formula	space group	theory	remark	enthalpy of formation [eV/atom]	measured
silver indium diselenide	P2₁	MACE-MPA-0 (machine-learned potential)	-	-0.40	AgInSe2 (I-42d): formation enthalpy = -241.8 kJ/mol, or -0.6265 eV/atom
SrCaAuN	Cmcm	PBEsol+D3(BJ)	-	-1.00	-
TaMn₇Ni₈As₈	Pmm2	r²SCAN	-	-0.41	-
Na₂ZnSiS₄	I4̄	LDA	-	-1.07	-
KTl2SbI6	R3	r²SCAN+rVV10	-	-0.73	-
TaWSeS3	Pm	r²SCAN+rVV10	-	-0.98	-
Ca₄VBi₅O₁₃	Pm	PBE+U	-	-2.31	-
OsAl	Pm3̄m	r²SCAN	-	-0.44	formation enthalpy = -77 kJ/mol (powder, direct synthesis calorimetry)
Nb₆CuAg₃	Amm2	r²SCAN	-	0.11	-
K3Cr2P3S12	P21/c	r²SCAN+D3	-	-0.90	-
CsNaPuF₆	P3̄1c	r²SCAN	-	-3.50	-
IrCo5	Cm	vdW-DF-cx	doubtful: it includes the strain energy of another functional's geometry	0.02	-
Sr₂AgZn	P2₁/m	r²SCAN	-	-0.24	-
LaNdIn2O2	Imma	SevenNet-0 (machine-learned potential)	-	-2.12	-
SrYNi2As2	P-3m1	r²SCAN	-	-1.04	-
TaWNb2Si4P4	I4mm	HSE06	-	-0.64	-
Ni₂TiSi₂O₈	P2₁	r²SCAN+U	-	-2.52	-
GeBr₂F₁₀	P2₁/c	r²SCAN+rVV10	-	-1.61	-
RbMg₄Bi₂As	P4/mmm	r²SCAN+rVV10	-	-0.57	-
NbVAl2Si2	C2	r²SCAN	-	-0.37	-
HgCr2Se4	Fd-3m	PBE0	-	-0.74	-
Ga2SbAs	I-42d	r²SCAN+rVV10	-	-0.31	-
trippkeite copper(II) metaarsenite	-	optB88-vdW	-	-1.13	-
LaPd₂Ga	R3̄m	PET-OMat-S (machine-learned potential)	-	-0.84	-
Bi2Fe4O9	Pbam	BLYP	-	-1.36	-
Mg₃SSeTe	Cm	SevenNet-0 (machine-learned potential)	-	-1.17	-
Bi₂TaSbO₈	P2/c	PBEsol	-	-1.70	-
CaNiMoO₆	P1̄	r²SCAN+U	-	-2.00	-
Rb₂PtI₄Cl₂	C2/m	r²SCAN+rVV10	-	-1.11	-
YRhAl₅	P4/mmm	MACE-MPA-0 (machine-learned potential)	-	-0.62	-
BaZnAs₂O₅	Cmcm	r²SCAN	-	-1.87	-
Pd4AgB	Immm	r²SCAN	-	-0.14	-